First-principles data

crystal, space group, case, measured, theory, remark, result
C7H7ClN2, #9, -, -, r2SCAN+rVV10, -, m_e* (DOS) 2.9 m0; 300 K effective density of conduction-band states N_C 1.3e+20 per cm³; ΔE to next CB 0.54 eV; hole effective mass m_p* 6.2 m0; m_dh* 6.7 m0; valence band effective density of states N_v at 300 K 4.4e+20 per cm³
MgH2Se2O6, #14, -, -, r2SCAN meta-GGA, -, frequency of the strongest Raman-active phonon 871 cm^-1; area percentage of the strongest Raman peak 20; Raman scattering efficiency S of the strongest mode 190 ×10⁻⁹ per cm per sr; spectrally integrated Raman efficiency (all bands) 970 ×10⁻⁹ per cm per sr; orientationally averaged clamped-ion permittivity 2.92
Ag3PO4, #164, "+1% uniaxial deformation along [11-20], cell otherwise fixed", -, HSE06 hybrid DFT, -, lowest optical phonon frequency at Γ (imaginary shown as negative) 24.93 cm^-1
PtNb4, #12, -, -, r2SCAN meta-GGA, -, Nb–Nb nearest-neighbor distance 2.70 angstrom; Pt–Pt nearest-neighbor distance 2.78 angstrom
Pt4BaSi12, #204, -, -, r2SCAN meta-GGA, -, E_f -0.4 eV atom⁻¹
TeO2, #15, T = 300 K, -, r2SCAN+rVV10, -, "median v_g (heat carriers, highest-κ direction) 2.3 km/s; median τ_ph (heat carriers, highest-κ direction) 13 ps"
In3Zn4AgBa2, #115, -, -, r2SCAN meta-GGA, -, plasma frequency ω_p 4.11 eV; Fermi velocity v_F (rms) 6.50 ×10⁵ m/s; ρλ 19.9 ×10⁻¹⁶ Ω m²; min. plasma freq. 3.09 eV; largest intraband plasma frequency 4.53 eV; electrical resistivity times electron mean free path (ρ·λ) for transport along the best axis 16.4 ×10⁻¹⁶ Ω m²
Ba3CeSe7, Imm2, -, -, r2SCAN+rVV10, -, principal component of the electric field gradient at the cerium site -4.66 ×10²¹ V/m²; electric field gradient asymmetry η at the cerium nucleus 0.28
Sb2Se3, #11, -, Sb2Se3 (Pnma): volume 27.09 Å³/atom (diffraction), r2SCAN+rVV10, -, V/N 28 Å^3/atom
HfV2C, I4/mmm, -, -, r2SCAN meta-GGA, -, largest atomic magnetic moment 0.81 μB; J_s 0.00 T; magnitude of the spin polarisation of the Fermi-level density of states 0.00 %; E(lowest non-FM order) − E(FM) -34 meV per magnetic atom
LiAgYCl5, C2/c, -, -, r2SCAN+rVV10, -, minimum Li–Cl interatomic distance 2.36 angstrom; minimum Ag–Cl interatomic distance 2.56 angstrom; minimum Y–Cl interatomic distance 2.63 angstrom
Ag2BiF8, C2/m, -, -, rev-vdW-DF2, -, E_f -1.6 eV atom⁻¹
InSbS3, #62, -, -, r2SCAN with spin–orbit coupling, -, n_i(900 K) 8.6e+15 per cm³
W2YLiO8, #13, valence-band holes, -, r2SCAN with spin–orbit coupling, -, "S (900 K, doping 1e+18 cm⁻³) 819 μV/K; S (900 K, doping 1e+19 cm⁻³) 621 μV/K; S (900 K, doping 1e+20 cm⁻³) 423 μV/K; S (900 K, doping 1e+21 cm⁻³) 230 μV/K"
Nb2O5, #62, helium interstitial defect (He(i)), -, r2SCAN meta-GGA, -, binding energy (BE) of one additional He atom -0.41 eV; relaxation volume of one He interstitial 2.1 Å3; total magnetic moment of the cell with one extra He atom relative to the pristine cell 0.00 μB
BaKB5O9, #14, -, -, HSEsol, -, computed band gap 6.8 eV
chalcopyrite CuBTe2, -, (101) facet, -, r2SCAN+rVV10, -, surface energy σ 0.7 J m⁻²
PdCa4N2, #63, "nitrogen vacancy (VN), growth conditions giving the lowest defect formation energy", -, r2SCAN with HSE06 band edges, further charges may be stable, defect formation energy E^f for a mid-gap Fermi level 0.05 eV
Al5Yb3O12, #230, -, "volume 10.58 Å³/atom (293 K, diffraction)", r2SCAN meta-GGA, -, V/N 11 Å^3/atom
VF3·3H2O, #160, -, -, r2SCAN+U+rVV10, -, magnitude of the O quadrupole coupling constant 8.39 MHz; highest NQR transition frequency for O 2.37 MHz; principal component of the electric field gradient at the hydrogen site 3.13 ×10²¹ V/m²; electric field gradient asymmetry η at the hydrogen nucleus 0.15; magnitude of the H quadrupole coupling constant 0.216 MHz; highest NQR transition frequency for H 0.170 MHz
In4Sr2Ba3, #164, "(10-11) facet, thickness t = 13.8 Å", -, r2SCAN meta-GGA, -, average nearest-neighbor distance 3.437 angstrom; film thickness t from the outermost nuclear positions 14.37 angstrom; shortest nearest-neighbor distance 3.182 angstrom
VLi2RbSe4, #121, -, -, r2SCAN meta-GGA, -, r2SCAN E_g w/o SOC 1.15 eV
β-Ga2O3, -, "iron-for-gallium substitution (FeGa) (6-fold site), substitution level 1/16", -, r2SCAN meta-GGA, -, total spin magnetic moment of the cell 5 μB; largest local magnetic moment (spin contribution) 4.047 μB
VCr2AlO6, #146, -, -, r2SCAN+U, -, bulk elastic modulus 236 GPa